First-principles data

Q: What does HSE06 give for KClF [I4/mmm]?
A: The calculated direct band gap is 4.63 eV, the density is 2.26 g/cm³ and the E_compound − E_competing phases is -2 meV/atom.

Task: estimate the PBEsol result for rock-salt ScSb [Fm-3m].
Answer: C44 22.49 GPa, isotropically averaged Drude plasma energy 3.069 eV, direction-averaged ρλ 36.65 10⁻¹⁶ Ω m², polycrystalline Poisson's ratio ν (Hill average) 0.282, longitudinal acoustic velocity (polycrystalline average) 4.636 km s⁻¹ and polycrystalline transverse sound velocity 2.556 km s⁻¹

Q: What does r²SCAN give for Cs₂AgF₆ [Cmcm]?
A: The density is 4.70 g/cm³, the E_compound − E_competing phases is 14 meV/atom and the cohesive energy is 3.07 eV per atom.

In the lab, ZnWO4 (P2/c) shows a volume of 11.07 Å³/atom (293 K, diffraction).
Q: What does r²SCAN give for zinc tungstate [F-43m]?
A: The atomic volume is 25.7 A^3/atom.

Q: What does PBEsol give for AuPd₂InSn₂ [P-3m1]?
A: The DOS within ~0.2 eV of EF is 0.372 states/eV per atom, the isotropically averaged Drude plasma energy is 6.744 eV, the intraband plasma energy for polarisation parallel to the basal plane is 6.849 eV, the unscreened plasma frequency along c is 6.528 eV, the direction-averaged ρλ is 10.28 10⁻¹⁶ Ω m² and the basal-plane ρλ is 10.05 10⁻¹⁶ Ω m².

Q: What does PBE give for Zr₂OsPtSb₂ [I-42d]?
A: The calculated direct band gap is 1.33 eV.

Q: What does PBE give for NbP [I41md] (at 12 GPa)?
A: The atomic volume is 15.2 A^3/atom.

Q: What does r²SCAN give for Na2CdSiO4 [I-42m]?
A: The density is 3.86 g/cm³, the E_compound − E_competing phases is 45 meV/atom and the cohesive energy is 4.58 eV per atom.

Q: What does PET-OMAD-S (machine-learned potential) give for Ti₂TaC₂N [P-3m1]?
A: The C44 is 199.4 GPa, the polycrystalline Poisson's ratio ν (Hill average) is 0.235, the longitudinal acoustic velocity (polycrystalline average) is 7.558 km s⁻¹, the polycrystalline transverse sound velocity is 4.446 km s⁻¹ and the elastic Debye temperature θD is 679.7 K.

Q: What does PBEsol give for CrB-type calcium monosilicide?
A: The compression modulus is 57 GPa.

Task: estimate the r²SCAN+U result for Na₂Cu₂Mn₃O₁₀ [C2/m].
Answer: density 4.15 g/cm³

Experiment gives undoped YNbO4 (C2/c) a band gap of 4.1 eV (powder, absorption edge and luminescence excitation).
Task: estimate the LAK result for a neutral O vacancy (4-fold site) in fergusonite YNbO4 [C2/c] (24-atom cell).
Answer: calculated largest spacing between adjacent energy levels near the Fermi level 2.686 eV and calculated E_gap (HOMO-LUMO) 1.306 eV